Task: estimate the DFT-HSE06 result for a MgLaPd₂Ge₂(101̄0) slab [P3̄m1] (15.0 Å thick film).
Answer: density of states N(E) averaged over approximately EF ± 0.2 eV 0.424 states/eV per atom

Q: What does SCAN+rVV10 give for Ga₃AlNAs₃ [Amm2]?
A: The density of states N(E) averaged over approximately EF ± 0.2 eV is 0.090 states/eV per atom.

Task: estimate the PBEsol+SOC result for PbCuPt₂O₆ [Cmmm] (remark: doubtful: the average over energy may be far from the value at the Fermi level itself, and can even change the other way).
Answer: density of states N(E) averaged over approximately EF ± 0.2 eV 0.514 states/eV per atom

Q: What does DFT-HSE06 give for a Sc₅NO₅(1 0 0) slab [C2/m] (14.0 Å thick film)?
A: The density of states N(E) averaged over approximately EF ± 0.2 eV is 0.201 states/eV per atom.

Task: estimate the DFT (LDA) result for TiInSeS [R3m] (keeping the ZrInSeS lattice).
Answer: density of states N(E) averaged over approximately EF ± 0.2 eV 0.718 states/eV per atom and average electron speed at the Fermi level 2.939 10⁵ m/s

Task: estimate the DFT-HSE06 result for AgCu₂Al₄ [I4/mmm] (keeping the RhCu₂Al₄ lattice).
Answer: density of states N(E) averaged over approximately EF ± 0.2 eV 0.220 states/eV per atom

Q: What does r2SCAN+rVV10 give for V₄Mn [I4/m]?
A: The density of states N(E) averaged over approximately EF ± 0.2 eV is 1.043 states/eV per atom.

Q: What does DFT-r2SCAN give for the (11-20) surface of Pd2In3 [P-3m1] (6.8 Å film) (remark: doubtful)?
A: The density of states N(E) averaged over approximately EF ± 0.2 eV is 0.391 states/eV per atom.

Q: What does r2SCAN+rVV10 give for ε-trinickel nitride ((101̄0) in-plane biaxial strain of +3%, no out-of-plane cell relaxation)?
A: The density of states N(E) averaged over approximately EF ± 0.2 eV is 0.623 states/eV per atom.

Task: estimate the r2SCAN+rVV10+SOC result for BaAgCuBi₂ [P4/nmm].
Answer: density of states N(E) averaged over approximately EF ± 0.2 eV 0.320 states/eV per atom

Task: estimate the DFT-PBEsol result for LaRhGa [C2/m].
Answer: density of states N(E) averaged over approximately EF ± 0.2 eV 0.634 states/eV per atom, isotropically averaged Drude plasma energy 4.042 eV and ρ × λ (directional average) 14.24 10⁻¹⁶ Ω m²

Task: estimate the DFT-r2SCAN result for Ti₂NbRuN₄ [P6̄m2].
Answer: density of states N(E) averaged over approximately EF ± 0.2 eV 0.501 states/eV per atom

Q: What does PBEsol+SOC give for HfGaIr2 [Fm-3m]?
A: The density of states N(E) averaged over approximately EF ± 0.2 eV is 0.904 states/eV per atom.

Experiment gives unstrained Mn3Ga (I4/mmm) an ordered moment of 3 μB (powder, for Mn, neutron diffraction).
Q: What does WC give for D022-Mn₃Ga (+1% uniaxial deformation along [001])?
A: The density of states N(E) averaged over approximately EF ± 0.2 eV is 0.756 states/eV per atom, the average electron speed at the Fermi level is 2.910 10⁵ m/s, the spin polarisation in the vicinity of the Fermi level is -56.59 % and the largest local spin magnetic moment μ_spin is 3.008 Bohr magnetons.

Q: What does DFT-r2SCAN give for hexagonal ZrP [P63/mmc]?
A: The density of states N(E) averaged over approximately EF ± 0.2 eV is 0.295 states/eV per atom.

Task: estimate the DFT-PBEsol result for Au₅Ag₄Bi [P3m1].
Answer: density of states N(E) averaged over approximately EF ± 0.2 eV 0.318 states/eV per atom

Task: estimate the mBEEF result for BaIn₄Sb₂ [C2/m].
Answer: density of states N(E) averaged over approximately EF ± 0.2 eV 0.283 states/eV per atom

Task: estimate the DFT (LDA) result for PdTeI2 [P21/m] (+2.25% shear strain between [100] and [010]) (remark: doubtful: this method may have relaxed the cell to another structure than the given one).
Answer: density of states N(E) averaged over approximately EF ± 0.2 eV 0.146 states/eV per atom

Q: What does HISS give for LaGa₆Si [P4/mmm] (remark: doubtful)?
A: The density of states N(E) averaged over approximately EF ± 0.2 eV is 0.287 states/eV per atom.

Q: What does DFT-PBEsol give for Fe₆GaGe [P4/mmm] ((001) biaxial strain, ε = -1.5%)?
A: The density of states N(E) averaged over approximately EF ± 0.2 eV is 0.544 states/eV per atom, the spin polarisation in the vicinity of the Fermi level is -57.11 %, the largest local spin magnetic moment μ_spin is 2.257 Bohr magnetons, the E_MAE (easy axis > 0) is 0.002 meV atom⁻¹, the uniaxial magnetocrystalline anisotropy constant Ku (positive for easy axis) is 0.022 MJ/m³ and the μ_orb of the most magnetic element is 0.059 Bohr magnetons.

Q: What does AM05 give for alpha-Ti [P63/mmc]?
A: The density of states N(E) averaged over approximately EF ± 0.2 eV is 1.115 states/eV per atom and the average electron speed at the Fermi level is 2.733 10⁵ m/s.

Q: What does DFT-PBEsol give for Nb₈Cu [I4/mmm]?
A: The density of states N(E) averaged over approximately EF ± 0.2 eV is 1.015 states/eV per atom, the polycrystalline shear modulus in the Voigt-Reuss-Hill approximation is 36.00 GPa, the VRH Young's modulus is 101.3 GPa, the second-order elastic constant C11 is 220.4 GPa, the second-order elastic constant C12 is 187.8 GPa and the second-order elastic constant C13 is 141.5 GPa.

Task: estimate the DFT-PBEsol result for Zr₂Si₃C₅ [I4̄m2].
Answer: density of states N(E) averaged over approximately EF ± 0.2 eV 0.113 states/eV per atom, polycrystalline shear modulus in the Voigt-Reuss-Hill approximation 39.67 GPa, VRH Young's modulus 111.0 GPa, second-order elastic constant C11 353.8 GPa, second-order elastic constant C12 47.38 GPa and second-order elastic constant C13 134.3 GPa

Task: estimate the DFT-r2SCAN result for NiSn₄ [I4/mmm] ((001) biaxial strain, ε = +2.4%).
Answer: density of states N(E) averaged over approximately EF ± 0.2 eV 0.497 states/eV per atom, E_strain 12.14 meV atom⁻¹ and mean biaxial stress (tension positive) 3.247 GPa